Te (P3121): theory against experiment

Heat capacity at 300 K
- calculated, PBEsol: 24.86 J/(K mol Te)
- calculated, r2SCAN: 25.14 J/(K mol Te)
- calculated, PET-OMAD-S (machine-learned potential): 24.55 J/(K mol Te)
- measured: 25.1 J/(mol K) (heat capacity, hexagonal, 298 K)
- measured: 25.6 J/(mol K) (heat capacity, γ-Se type)
- measured: 25.5 J/(mol K) (heat capacity, hexagonal)

Volume
- calculated, r2SCAN+D4: 34.6 Å³/atom
- calculated, PBEsol: 32.03 Å³/atom
- calculated, PET-OMAD-S (machine-learned potential): 31.83 Å³/atom
- calculated, HSE06: 36.3 Å³/atom
- calculated, PBE: 33.99 Å³/atom
- calculated, B1WC: 32.6 Å³/atom
- calculated, r2SCAN: 36.16 Å³/atom
- calculated, LDA: 31.05 Å³/atom
- calculated, optB88-vdW: 34.7 Å³/atom
- calculated, MS-B86bl: 33.78 Å³/atom
- calculated, RPBE: 38.59 Å³/atom
- calculated, BLYP: 41.5 Å³/atom
- calculated, PET-OMat-S (machine-learned potential): 35.19 Å³/atom
- calculated, HSE03: 35.76 Å³/atom
- measured: 33.99 Å³/atom (diffraction)
- measured: 33.94 Å³/atom (diffraction)
- measured: 33.77 Å³/atom (diffraction)
- measured: 34.00 Å³/atom (diffraction)

Transverse speed of sound
- calculated, PET-MAD-S 1.6+D3(BJ) (machine-learned potential): 1.263 km/s
- calculated, PBE: 2.055 km/s
- calculated, PET-MAD-S 1.6 (machine-learned potential): 1.179 km/s
- calculated, r2SCAN: 1.39 km/s
- calculated, PET-OMAD-S (machine-learned potential): 1.99 km/s
- calculated, PBEsol: 1.878 km/s
- calculated, RPBE: 1.439 km/s
- calculated, LDA: 1.952 km/s
- measured: 1.41 km/s (polycrystal, 98% dense, ultrasonic pulse-echo)

C11
- calculated, LDA: 59.73 GPa
- calculated, PBEsol: 53.23 GPa
- calculated, PET-MAD-S 1.6+D3(BJ) (machine-learned potential): 29.2 GPa
- calculated, r2SCAN: 20.67 GPa
- calculated, PBE: 68.5 GPa
- calculated, RPBE: 26.05 GPa
- calculated, PET-MAD-S 1.6 (machine-learned potential): 22.54 GPa
- calculated, PET-OMAD-S (machine-learned potential): 50.36 GPa
- measured: 33 GPa (single crystal)

Cohesive energy
- calculated, AFQMC on cohesion (with the RPA's size correction): 2.38 eV/atom
- calculated, r2SCAN: 2.27 eV/atom
- measured: 199 kJ/mol, or 2.06 eV per atom (standard atomisation enthalpy)

Poisson's ratio
- calculated, PET-MAD-S 1.6+D3(BJ) (machine-learned potential): 0.31
- calculated, PBEsol: 0.235
- calculated, r2SCAN: 0.218
- calculated, LDA: 0.24
- calculated, RPBE: 0.256
- calculated, PBE: 0.263
- calculated, PET-OMAD-S (machine-learned potential): 0.187
- calculated, PET-MAD-S 1.6 (machine-learned potential): 0.302
- measured: 0.33 (hexagonal)

Lattice constant a
- calculated, rVV10: 4.52 Å
- calculated, PBE: 4.569 Å
- calculated, r2SCAN: 4.603 Å
- calculated, HSE06: 4.657 Å
- measured: 4.457 Å (hexagonal (A8), 293 K)
- measured: 4.46 Å (trigonal)
- measured: 4.451 Å (trigonal chain structure, x-ray diffraction)
- measured: 4.45 Å (hexagonal)

Grüneisen parameter at 300 K
- calculated, PBEsol: 1.09
- calculated, PET-OMAD-S (machine-learned potential): -0.283
- calculated, r2SCAN: 0.979
- measured: 1.28 (298 K)
- measured: 1.44 (from thermal expansion, bulk modulus and heat capacity)

C13
- calculated, PET-MAD-S 1.6+D3(BJ) (machine-learned potential): 21.66 GPa
- calculated, RPBE: 18.16 GPa
- calculated, PBEsol: 33.45 GPa
- calculated, r2SCAN: 16.84 GPa
- calculated, PBE: 45.63 GPa
- calculated, PET-OMAD-S (machine-learned potential): 28.44 GPa
- calculated, LDA: 35.8 GPa
- calculated, PET-MAD-S 1.6 (machine-learned potential): 17.65 GPa
- measured: 25.7 GPa (single crystal)
- measured: 24.9 GPa (trigonal, single crystal, 298 K)
- measured: 25 GPa (single crystal, 295 K, sound velocity)
- measured: 26 GPa

Entropy at 300 K
- calculated, PBEsol: 48.8 J/(K mol Te)
- calculated, r2SCAN: 50.63 J/(K mol Te)
- calculated, PET-OMAD-S (machine-learned potential): 48.03 J/(K mol Te)
- measured: 49.9 J/(mol K) (standard entropy, Se type, 298 K)
- measured: 11.9 cal/(mol K) (standard entropy, 298 K)
- measured: 49.7 J/(mol K) (standard entropy, trigonal, 298 K)